Task: estimate the r2SCAN result for TiCoNiIr (space group Pmmm).
Answer: rigidity modulus 118 GPa, elastic modulus 302 GPa, Poisson ratio 0.28, density 11.8 g/cm^3, modulus of hydrostatic compression 224 GPa and elastic anisotropy (universal index) 0.63

Task: estimate the r²SCANh result for RbCd4P2As (space group R-3m) (+1.5% biaxial strain in the (0001) plane).
Answer: calculated direct band gap 0.626 eV, strain energy 4.023 meV/atom and average in-plane stress (σxx + σyy)/2 (tensile > 0) 1.609 GPa

Q: What does HSE06 give for ordered Ba0.25Sr0.75MoO3 (space group P4/nmm)?
A: The maximum absolute site-projected moment within Mo spheres is 1.36 μB.

Task: estimate the HSE06 with spin–orbit coupling result for mobile electrons in CuAl2AsSe2 (space group I-4m2).
Answer: maximum PF/τ at 300 K with a Seebeck coefficient of at least 100 μV/K in magnitude 1.9 ×10¹⁰ W/(m K² s), maximum PF/τ at 600 K with a Seebeck coefficient of at least 100 μV/K in magnitude 9.4 ×10¹⁰ W/(m K² s) and maximum PF/τ at 900 K with a Seebeck coefficient of at least 100 μV/K in magnitude 34 ×10¹⁰ W/(m K² s)

Task: estimate the r²SCAN with HSE06 band edges result for La on Ca's site in beta-Ca2SiO4 (space group P21/c) (site 4e at 0.02 0.0 0.3) (remark: further charges may be stable).
Answer: number of unpaired electrons (q = +1) 0.00 and number of unpaired electrons (q = 0) 1

Task: estimate the r2SCAN result for Y3Rh2Ir7 (space group R-3m) (remark: metallic, and in good metals electrons carry most of the heat).
Answer: bulk-to-shear modulus ratio 3.04, longitudinal wave velocity 4.69 km/s, sound velocity vT (shear mode) 2.24 km/s, average sound speed v_avg 2.52 km/s, θD 290 K and amorphous limit of the lattice thermal conductivity 0.76 W m-1 K-1

Task: estimate the MACE-MPA-0 (machine-learned potential) result for Ag2CoSn (space group P6_3/mmc) (on the lattice of Mg2CoSn) (remark: without LO-TO splitting).
Answer: ω_max(Γ) 178 cm-1

Task: estimate the r2SCAN result for Y4GeN3 (space group P63/mmc).
Answer: PDOS(EF) of yttrium 4d orbitals per eV per atom of Y 0.20, PDOS(EF) of germanium 4s orbitals per eV per atom of Ge 0.011, PDOS(EF) of germanium 4p orbitals per eV per atom of Ge 0.22 and PDOS(EF) of nitrogen 2p orbitals per eV per atom of N 0.013

Q: What does r2SCAN give for Y4Ge3 (space group I-43d) (at 1.5 GPa)?
A: The average volume per atom is 24.2 Å³ per atom.

Q: What does r²SCAN with spin–orbit coupling give for holes in TlH2PO4 (space group P21/c)?
A: The (S²σ/τ)_max at T = 300 K is 9.0 ×10¹⁰ W/(m K² s), the (S²σ/τ)_max at T = 600 K is 22 ×10¹⁰ W/(m K² s) and the (S²σ/τ)_max at T = 900 K is 27 ×10¹⁰ W/(m K² s).

Q: What does HSE06 give for NaAlGeSe4 (space group I222)?
A: The calculated minimum direct band gap is 2.37 eV and the calculated band gap including spin-orbit coupling is 2.37 eV.

Task: estimate the HSE06+BSE result for SnSiO4 (space group I41/a).
Answer: reflectivity at 589 nm 11.86 % and refractive index at a wavelength of 589 nm 2.050

Q: What does revTPSS give for ScZrZn2 (space group Fm-3m)?
A: The enthalpy of formation is -0.32 eV/atom.

Task: estimate the PBEsol result for PbZn3SSe3 (space group P3m1) (on the lattice of CdZn3SSe3).
Answer: lowest optical phonon frequency at Γ (imaginary shown as negative) -29.91 cm-1

Experiment gives unstrained Ge3N4 (Fd-3m) a refractive index of 2.4 (Brillouin scattering combined with laser ultrasonics).
Q: What does r2SCAN give for α-Ge3N4 (+3.6% biaxial strain in the (11-20) plane, other dimensions held)?
A: The lowest optical phonon frequency at Γ (imaginary shown as negative) is 123.4 cm-1, the average ε∞ is 5.123 and the static refractive index n(0) averaged over directions is 2.263.

Q: What does r2SCAN give for HfTi2Fe3 (space group P4/mmm)?
A: The density of states at the Fermi level is 0.22 per eV per atom.

Task: estimate the HSE06 result for the (001) facet of chalcopyrite MgSnSb2 (terminated by half a plane of Sb over MgSn, from the bulk band edges).
Answer: surface ionization potential (IP) 5.07 eV

Q: What does r²SCAN+U give for Fe2O2(TeO3) (space group P2_1/c)?
A: The enthalpy of formation is -1.50 eV/atom.

Q: What does r2SCAN give for CaLa2PdO6 (space group P2_1/c)?
A: The density of states effective mass for electrons is 5.0 m_e, the effective density of states for electrons at T = 300 K is 2.8e+20 per cm³, the energy difference between the first and second conduction bands is 0.00 eV, the hole mass is 3.5 m_e, the valence band DOS mass is 8.8 m_e and the effective density of states for holes at T = 300 K is 6.5e+20 per cm³.

Q: What does r²SCAN+D3(BJ) give for beta-AuSe (+1.5% uniaxial strain along [001], other dimensions held)?
A: The density of states within about 0.2 eV of the Fermi energy is 0.044 states/eV per atom.

Q: What does r²SCAN+D4 give for ordered Rb0.5Na0.5CdP (space group P4mm)?
A: The lowest optical phonon frequency at Γ (imaginary shown as negative) is 71.25 cm-1.

Q: What does HSE06 give for O as an interstitial at the interface of ScSi(010) on Si(001) (1.69×10¹⁴ per cm²) (remark: the Fermi level reaches a band edge; an idealized interface; the same calculation in r2SCAN failed its lab check)?
A: The change in n-type Schottky barrier height (doped − undoped) is 0.05 eV.

Q: What does HSE06 give for KW2O5(AsO4) (space group P2_12_12_1)?
A: The calculated E_gap is 3.47 eV.

Q: What does HSE06 give for Ba2Mn2O5 (space group Pbam)?
A: The maximum absolute site-projected moment within Mn spheres is 3.23 μB.

Task: estimate the PBEsol result for Ag3VS2Te2 (space group Cmm2).
Answer: average volume per atom 27.6 Å³ per atom

Task: estimate the r2SCAN result for TiVGe (space group I4/mmm).
Answer: maximum local magnetic moment 0.75 μB, saturation magnetic polarisation Js 0.00 T, magnitude of the spin polarisation P at the Fermi energy 0.00 % and E(lowest non-FM order) − E(FM) -9 meV per magnetic atom

Q: What does rev-vdW-DF2 give for PtB (space group P6_3/mmc)?
A: The lowest optical phonon frequency at Γ (imaginary shown as negative) is 109.5 cm-1.

Task: estimate the r²SCAN+rVV10 result for Cs3OBr (space group P63/mmc).
Answer: E_hull 0.0 meV/atom, cohesive energy 2.91 eV/atom and density 4.57 g/cm^3

Q: What does HSE06 give for the O self-interstitial in cristobalite-like BPO4?
A: The E(+/0) - E_VBM is 1.53 eV, the E_CBM - E(+/0) is 7.98 eV, the E(0/-) - E_VBM is 4.97 eV, the E_CBM - E(0/-) is 4.55 eV, the E(-/2-) - E_VBM is 6.11 eV and the E_CBM - E(-/2-) is 3.40 eV.

Task: estimate the r2SCAN result for Sr2Pd4Ga3Bi (space group P-4m2).
Answer: DOS at EF with SOC 0.41 per eV per atom

Task: estimate the r²SCAN+U result for Mn2IF3 (space group C2).
Answer: net magnetization μ_0M due to spin canting 8.8 mT

Task: estimate the r2SCAN result for Sr2Au3 (space group Immm).
Answer: reflectivity at 450 nm 44 %, reflectivity at 550 nm 52 %, reflectivity at 633 nm 56 % and reflectivity at 650 nm 57 %